First-principles data

r2SCAN meta-GGA gives Rb2PaWO6 (No. 225) an unscreened intraband plasma energy of 1.72 eV, a lowest plasmon energy of 0.79 eV, a width of the transparency window above the plasmon of 0.00 eV, an absorptance averaged over the solar spectrum in the opaque limit of 82 %, a visible light transmission (VLT) through a 10 nm film of 91 % and an average interband ε₂ between 800 and 2500 nm of 3.3.

r2SCAN with spin–orbit coupling predicts that SnSe3 (No. 11) (remark: The undoped crystal's own electrons and holes change the coefficient by 10 μV/K or more up to 10²⁰ per cm³ at 300 K, up to 10²⁰ at 600 K and up to 10²¹ at 900 K, and the second set's often at heavier doping and lower temperature too. Those values hang on the overlap, and on giving electrons and holes the same relaxation time. r2SCAN can close a real gap. HSE06 gives these bands no gap) has a Seebeck coefficient at zero doping and 300 K with 1/τ(E) ∝ DOS(E) of 41 uV/K, a Seebeck coefficient at zero doping and 600 K with 1/τ(E) ∝ DOS(E) of 62 uV/K and a Seebeck coefficient at zero doping and 900 K with 1/τ(E) ∝ DOS(E) of 66 uV/K.

r2SCAN meta-GGA predicts that Y2PdAs2 (No. 186) has a lightness (L*) of 71, a color coordinate a* of 6, a CIE 1976 b* coordinate of 4 and a chroma C* of 7.

r2SCAN+rVV10 gives Fr5KH6 (C2/m) an average volume per atom of 31.0 Å^3/atom.

r2SCAN+U gives MgNi4O8 (No. 166) (at 600 kelvin) a κ_L ∥ a (within one 100 nm grain) of 12 W/(m·K), an intragranular κ_lat along the b axis (grain size 100 nm) of 12 W/(m·K) and a c-axis lattice thermal conductivity of a single 100 nm grain of 4.0 W/(m·K).

r2SCAN+rVV10 predicts that monocarboaluminate (Ca4Al2(CO3)(OH)12·5H2O) has an average volume per atom of 8.4 Å^3/atom. In experiments on it, the volume is 8.84 Å³/atom (diffraction).

DFT (PBEsol) gives AuGaS2 (No. 121) an average volume per atom of 23.2 Å^3/atom.

r2SCAN+rVV10 gives neutral V_{Te} in RbYTe2 (No. 194) (μ_Te at the Te-rich limit) a ΔE_f of 4.48 eV.

r2SCAN meta-GGA predicts that ordered GaP0.25As0.25Sb0.5 (No. 160) has a wavenumber of the lowest-lying optical phonon at the Brillouin zone centre (negative if imaginary) of 41.63 cm⁻¹.

r2SCAN+rVV10 gives Ga2BiP (I-42d) an EFG V_zz (Ga) of -2.97 ×10²¹ V/m², an EFG asymmetry parameter η at the Ga site of 0.70, an absolute value of eQV_zz/h at the gallium nucleus of 12.3 MHz, a highest Ga NQR frequency of 6.64 MHz, an EFG V_zz (Bi) of -1.89 ×10²¹ V/m² and an EFG asymmetry parameter η at the Bi site of 0.00.

r2SCAN meta-GGA predicts that Y4ZnN3 (P63/mmc) has a ħω_p of 2.90 eV, a v_F,rms of 4.52 ×10⁵ m/s, an interconnect figure of merit ρλ of 29.4 ×10⁻¹⁶ Ω m², a lowest free-carrier plasma energy of 1.07 eV, a maximum Drude plasma frequency of 3.48 eV and a product of resistivity and electron mean free path along the most favourable axis of 20.8 ×10⁻¹⁶ Ω m².

r2SCAN meta-GGA predicts that Sr3Cu2Au4 (C2/m) has an ε_2 at 0.5 eV excluding the intraband (Drude) term of 40, an ε_2 at 0.75 eV excluding the intraband (Drude) term of 15, an ε_2 at 1 eV excluding the intraband (Drude) term of 6.7, an ε_2 at 1.25 eV excluding the intraband (Drude) term of 6.8, an ε_2 at 1.5 eV excluding the intraband (Drude) term of 13 and an ε_2 at 2 eV excluding the intraband (Drude) term of 9.7.